First-principles data

Na2TlTaSe4 [Fmm2] by r2SCAN -> volume 28.0 Å³ per atom
Nb3Sb [Pm-3n] by SevenNet-0 (machine-learned potential) -> volume 18.7 Å³ per atom [experiment: volume = 18.19 Å³/atom (diffraction)]
Mo2RuW [Fm-3m] by r2SCAN -> volume 15.3 Å³ per atom
Ga3S4 [Pnnm] by r2SCAN -> volume 22.3 Å³ per atom
w-boron nitride by r2SCAN+D3(BJ) -> volume 5.9 Å³ per atom [experiment: BN (F-43m): volume = 5.91 Å³/atom (diffraction)]
ordered Ga0.5Al0.5N [P4/mmm] by LDA -> volume 8.7 Å³ per atom
LaGa2 [P6/mmm] by r2SCAN -> volume 23.9 Å³ per atom [experiment: volume = 23.71 Å³/atom (diffraction)]
BaFe2O4 [Ama2] by PBE -> volume 16.3 Å³ per atom [experiment: BaFe2O4 (Cmc21): volume = 15.40 Å³/atom (diffraction)]
SnSi5 [I-4m2], +1.5% biaxial strain in the (001) plane by PET-MAD-S 1.6 (machine-learned potential) -> volume 22.7 Å³ per atom
MnCr2V3O6(OH)6 [P1] by r2SCAN -> volume 8.2 Å³ per atom
potassium tetrafluoroferrate(III) [Cmcm] by PBE -> volume 16.0 Å³ per atom [experiment: KFeF4 (Pmn21): volume = 15.11 Å³/atom (diffraction)]
AsKNa2 [Pmmn] by r2SCAN+rVV10 -> volume 29.1 Å³ per atom